Calculated properties

Li2Pb3NpS6 in C2/m by r2SCAN => electron effective mass along a direction 8° from [001] 5.0 m₀, electron effective mass along [010] 8.2 m₀, CB effective mass me* at 8° from the a* direction 16 m₀
cubic PbPt₂Sc in Fm-3m by LDA => density of electronic states g(E) within roughly 0.2 eV on either side of the Fermi level 0.510 states/eV per atom, mean Fermi speed 6.819 10⁵ m/s, elastic stiffness constant C11 140.6 GPa, elastic stiffness constant C12 153.3 GPa, elastic stiffness constant C44 43.06 GPa
orthorhombic CoMn₂Zn in Imm2 by r2SCAN => density 7.50 g/cm³, E_hull (compound itself excluded from the hull) 64 meV atom⁻¹, cohesive energy per atom 3.29 eV atom⁻¹, DOS at EF 0.50 per eV per atom
β-silicon nitride in P6₃/m, Hf at the Si position paired with Si on the N site by HSE06 (remark: some electrons of Hf_Si–Si_N(-3) may be the host's own; some electrons of Hf_Si(-2) may be the host's own) => complex binding energy (energy released on pairing) for Hf_Si[-2] + Si_N[-1] -> (Hf_Si–Si_N)[-3] -0.04 eV
trigonal O₆SrTeTi in P-31c by HSE06 => computed bandgap 4.4 eV
tetragonal IrRh₄V₅ in P4/mmm by r2SCAN => ⟨q_Bader⟩(V) 1.08 e, ⟨q_Bader⟩(Rh) -1.05 e, ⟨q_Bader⟩(Ir) -1.20 e
amorphous Fe65P18Sc11C6 by r2SCAN (remark: a learned potential made the glass; this method failed its lab check) => vibrational contribution to the thermal conductivity at 300 K 0.74 W/m-K
orthorhombic GaIn₅Sr₆ in Cmmm by r2SCAN => ε1 at 633 nm -8.9, imaginary permittivity ε″ at 633 nm 9.3
monoclinic F₆LiRaV in C2 by r2SCAN+U => distance to the convex hull 33 meV atom⁻¹, density 4.75 g/cm³, energy of formation including the spin-orbit interaction -3.517 eV atom⁻¹
C10H14Br2Ru in P-1 by r2SCAN+rVV10 => valence-band separation Ev1 − Ev2 0.00 eV
monoclinic CuGaO₂ in C2/m by vdW-DF-C09 => volume per atom 11 A^3/atom; vs lab value: CuGaO2 (R-3m): volume 11.32 Å³/atom (diffraction)
mohite (dicopper tin trisulfide) by SCAN => volume per atom 20 A^3/atom; vs lab value: volume 20.06 Å³/atom (293 K, diffraction)